Simulation summary

Calculations on Cr(OH)Br2·H2O in Cm with r2SCAN+U+rVV10 yield a volume of 13.9 Å^3/atom.
Calculations on MgIn2SnP4 in I-4 with r2SCAN+rVV10 yield a volume of 25.1 Å^3/atom.
Calculations on Hf2BN in Cmcm with PBE yield a volume of 12.4 Å^3/atom.
With HSE06, we obtain for LuMg2TaO6 in R3 a volume of 11.4 Å^3/atom.
With r2SCAN0, we obtain for KCaB3O3F6 in P-6c2 a volume of 12.7 Å^3/atom.
With r2SCAN, we obtain for TiVGeC in P63mc a volume of 12.5 Å^3/atom.
When unstrained TaB2 (P6/mmm) is measured, the volume is 8.98 Å³/atom (diffraction). With PBEsol, we obtain for AlB2-type TaB2 in P6/mmm (-2.4% uniaxial strain along [11-20]) a volume of 8.9 Å^3/atom.
Experiment gives Li3Sb (Fm-3m) a volume of 17.75 Å³/atom (diffraction). With HSEsol, we obtain for Li3Sb in Fm-3m a volume of 17.0 Å^3/atom.
With r2SCAN, we obtain for AuZrN2 in P63/mmc a volume of 14.8 Å^3/atom.
Calculations on HfPt5Si in P4/mmm with PBEsol yield a volume of 15.6 Å^3/atom.
With r2SCAN+rVV10, we obtain for TlInCl2 in Pmmn a volume of 27.6 Å^3/atom.
With PBEsol, we obtain for Li8Bi2O7 in Cm a volume of 11.9 Å^3/atom.
With PBE, we obtain for GaVWO7 in Pm a volume of 31.1 Å^3/atom.
Experiment gives FeCl3 (R-3) a volume of 23.12 Å³/atom (diffraction). Calculations on molysite (FeCl3) in R-3 with r2SCAN+rVV10 yield a volume of 22.8 Å^3/atom.
Experimentally, unstrained RbFeF4 (Pbcm) has a volume of 15.10 Å³/atom (diffraction). Calculations on RbFeF4 in P4/mmm (+3% biaxial strain in the (001) plane) with PET-OMat-S (machine-learned potential) yield a volume of 17.8 Å^3/atom.
Calculations on Hf2BiS in P-6m2 with r2SCAN yield a volume of 20.6 Å^3/atom.